First-principles data

According to HSE06+D3, C22H14 (space group P-1) (at 1 GPa) has a calculated band gap of 1.11 eV. Measurements on C22H14 (P-1) at ambient pressure find an optical gap of 1.78 eV (10 K, reflectance and transmission).
At the HSE06+D3(BJ) level, C₁₂Cl₈N₄O₂ (space group C2/m) shows a calculated band gap of 2.00 eV.
At the HSE level, GeV₄Se₄S₄ (space group F4̄3m) shows a calculated band gap of 0.74 eV.
At the r²SCAN level, Zr₃Co₈Al (space group R3m) shows a calculated band gap of 0.00 eV.
At the r2SCAN+rVV10 level, Cs₂CaZrO₄ (space group P2/c) shows a calculated band gap of 3.05 eV.
According to HSE, orthorhombic antiperovskite Sr₃SiO (+2.4% biaxial strain parallel to (001), zero out-of-plane strain) has a calculated band gap of 0.91 eV. Experimentally, unstrained Sr3SiO (Pnma) has a band gap of 0.84 eV (powder, diffuse reflectance).
At the HSE level, Sr₄Sn₄O₁₁ (space group P1) shows a calculated band gap of 1.93 eV.
At the r2SCAN+rVV10 level, K₃AgU₃S₈ (space group R3̄m) shows a calculated band gap of 0.55 eV.
At the HSE level, InGa₃AlAs₅ (space group Imm2) shows a calculated band gap of 1.24 eV.
At the r2SCAN+rVV10 level, Na2Ca3Br8 (space group C2/m) shows a calculated band gap of 5.24 eV.
At the HSE level, KCaAsI₆ (space group P312) shows a calculated band gap of 3.21 eV.
At the optB86b-vdW level, AgGeSiP₃ (space group P1) shows a calculated band gap of 0.00 eV.
At the PBEsol+DMFT level, Hf₂ZrTa₃Ti₆ (space group Cmmm) (at the lattice parameters of Hf₂ZrTa₃Mn₆) shows a calculated band gap of 0.00 eV.
According to HSE, CsK₂PuCl₅ (space group Immm) has a calculated band gap of 0.82 eV.
According to r2SCAN+U, Cu₂UO₂(PO₄)₂ (space group C2/m) has a calculated band gap of 2.28 eV.
According to HSE, ZrV₃C₄ (space group Pmm2) (at the lattice parameters of TiV₃C₄) has a calculated band gap of 0.00 eV.
According to r²SCAN, LaNi₂Au₃ (space group P6/mmm) has a calculated band gap of 0.00 eV.
According to HSE, W₂CoIr₃ (space group R3̄m) (at the lattice parameters of Nb₂CoIr₃) has a calculated band gap of 0.00 eV.
According to r2SCAN+U, Cu₂ZnMnIn₂O₆ (space group Pm) has a calculated band gap of 0.00 eV.
According to LDA (VWN), Au2RuBr6 (space group R-3) has a calculated band gap of 0.00 eV.
According to r²SCAN, Ca₃MgIn₂ (space group Cmmm) has a calculated band gap of 0.00 eV.
According to r²SCAN, BaReO₄ (space group I4₁/a) has a calculated band gap of 0.83 eV.
At the HSE level, molybdenum mononitride (MoN) (space group Pm3̄m) shows a calculated band gap of 0.00 eV. Measurements on MoN (phase not stated) find a band gap of 0 eV (a metal, no gap).
At the DD-r2SCANH with spin-orbit coupling level, CuSc₅S₈ (space group F4̄3m) shows a calculated band gap of 2.15 eV.